First-principles data

Q: What does r2SCAN shifted to the HSE06 gap give for Ba2CaB6O12 [R-3]?
A: The onset of direct absorption at 1 per μm is 7.32 eV, the calculated onset above band gap is 0.50 eV, the onset of direct absorption at 10 per μm is 8.27 eV, the direct absorption at 589 nm is 0.00 per μm and the efficiency of an ideal solar cell 0.5 μm thick by direct absorption is 0.0 %.

Task: estimate the GGA-PBEsol result for Ba2Sr2Zn4Si3Ge [I4mm].
Answer: volume 23.7 Å³/atom

Q: What does DD-r2SCANH give for ScAl2N3 [I-4m2] (at 2.5 GPa)?
A: The calculated band gap is 4.15 eV.

Task: estimate the r2SCAN+rVV10 result for Hf0.51Ti0.49O2 glass (remark: a learned potential made the glass).
Answer: harmonic heat capacity (100 K) 0.146 J/(g K), harmonic heat capacity (150 K) 0.227 J/(g K), harmonic heat capacity (200 K) 0.292 J/(g K), harmonic heat capacity (250 K) 0.342 J/(g K), harmonic heat capacity (300 K) 0.378 J/(g K) and harmonic heat capacity (400 K) 0.425 J/(g K)

Task: estimate the r2SCAN meta-GGA result for AcMg6Zn4 [P-6m2].
Answer: bulk modulus 52 GPa

Task: estimate the DFT-LDA result for Sr2Cu2Al [R-3m] (-2.4% biaxial strain in the (0001) plane).
Answer: density of states within about 0.2 eV of the Fermi level 0.651 states/eV per atom

Task: estimate the HSE06 hybrid DFT result for Cu3Mo2O9 [P-1].
Answer: calculated least direct gap 3.47 eV

Task: estimate the r2SCAN meta-GGA result for SrPdZn2In [Imm2].
Answer: elastic constant (C11) 73.4 GPa, elastic constant (C12) 43.8 GPa, elastic constant (C13) 58.2 GPa, elastic constant (C22) 80.6 GPa, elastic constant (C23) 54.6 GPa and elastic constant (C33) 87.4 GPa

Q: What does r2SCAN shifted to the HSE06 gap give for CsNpO4 [P4/mmm]?
A: The calculated onset above band gap is 0.66 eV, the onset of direct absorption at 10 per μm is 3.17 eV, the direct absorption at 589 nm is 0.00 per μm and the efficiency of an ideal solar cell 0.5 μm thick by direct absorption is 2.5 %.

Task: estimate the MS-B86bl result for wolframite-type ScNbO4 [P2/c].
Answer: calculated smallest direct gap 3.854 eV
As measured, it has a band gap of 4.8 eV (monoclinic wolframite-type, powder, UV-vis diffuse reflectance).

Task: estimate the r2SCAN+rVV10 result for CsMgI3 [P63/mmc].
Answer: energy above hull 0.0 meV/atom, cohesive energy 2.87 eV/atom, density 4.46 g/cm³ and formation energy with spin-orbit coupling -1.462 eV/atom

Task: estimate the r2SCAN meta-GGA result for Tb2InGe2 [P4/mbm].
Answer: unscreened plasma energy of free electrons 3.60 eV, least unscreened plasma energy over polarisations 3.40 eV, lowest plasmon 14.66 eV, sunlight absorbed by an opaque piece 45 %, daylight through a 10 nm film 21 % and width of hyperbolic range 0.00 eV

Task: estimate the r2SCAN + SOC result for RhPd14In [Amm2].
Answer: spin magnetisation 0.26 T

Task: estimate the r2SCAN meta-GGA result for TiVMoGa [F-43m] (remark: metallic, and in good metals electrons carry most of the heat).
Answer: bulk over shear modulus 2.43, longitudinal sound speed 5.82 km/s, transverse sound speed 3.00 km/s, mean sound speed 3.36 km/s, Debye temperature 407 K and minimum lattice thermal conductivity 1.1 W/(m K)

Q: What does r2SCAN+rVV10 give for 1L-BiTeCl/1L-WSeS?
A: The binding energy is 12.3 meV/Å², the spacing is 3.32 Å and the interface dipole is 0.00414 eV.

Task: estimate the r2SCAN+U shifted to the HSE06 gap result for AgCoAsO4 [I-4].
Answer: refractive index at long wavelengths 1.78, electronic permittivity 3.17, refractive index at 589 nm 1.82, birefringence at long wavelengths 0.033, birefringence at 589 nm 0.034 and Abbe number 28

Task: estimate the r2SCAN meta-GGA result for K3Ta(O2)4 [I-42m].
Answer: shear modulus 18.7 GPa, Young's modulus 48.2 GPa, Poisson ratio 0.29, density 3.93 g/cm³, hydrostatic bulk modulus 36.6 GPa and universal anisotropy index 0.84

Q: What does HSE06 hybrid DFT give for the (010) surface of Ca3Mg2In2 [Immm] (10.0 Å film)?
A: The calculated band gap is 0.00 eV.

Q: What does PBEsol+U give for MgV2O5 [Cmcm] (remark: without LO-TO splitting)?
A: The highest zone-center phonon frequency is 1009 cm-1.
When it is measured, the highest zone-centre phonon is 1002 cm⁻¹ (Raman scattering).

Q: What does r2SCAN+rVV10 give for In2O3-MgO-SnO2 glass (30.8 mol% MgO and 15.4 mol% SnO2, balance In2O3) (remark: a learned potential made the glass)?
A: The harmonic heat capacity (500 K) is 0.461 J/(g K) and the harmonic heat capacity (600 K) is 0.474 J/(g K).

Q: What does r2SCAN meta-GGA give for an interstitial He atom (He_{i}) in Ti3C2Sb [P63/mmc]?
A: The binding energy of one added He atom is -3.78 eV, the volume that one added He atom takes up is 9.9 Å³ and the change of the cell's net moment with one He atom added is 0.00 μB.

Task: estimate the r2SCAN meta-GGA result for monoclinic CuNb2O6.
Answer: rms displacement at 298 K (Cu, a) 0.073 Å, rms displacement at 298 K (Cu, b) 0.081 Å, rms displacement at 298 K (Cu, c) 0.091 Å, rms displacement at 298 K (Nb, a) 0.061 Å, rms displacement at 298 K (Nb, b) 0.065 Å and rms displacement at 298 K (Nb, c) 0.066 Å

Q: What does r2SCAN meta-GGA give for LaNi2B2C [I4/mmm]?
A: The field gradient Vzz (La) is 11.4 ×10²¹ V/m², the field gradient's asymmetry (La) is 0.00, the quadrupole coupling size (La) is 56.8 MHz, the highest NQR line (La) is 12.2 MHz, the field gradient Vzz (Ni) is 3.60 ×10²¹ V/m² and the field gradient's asymmetry (Ni) is 0.00.

Q: What does r2SCAN+rVV10 give for La4As3F [Cmmm]?
A: The absorption of a small sphere in water (400 to 700 nm) is 10 μm²/μm³ and the absorption of a small sphere in water (700 to 1350 nm) is 17 μm²/μm³.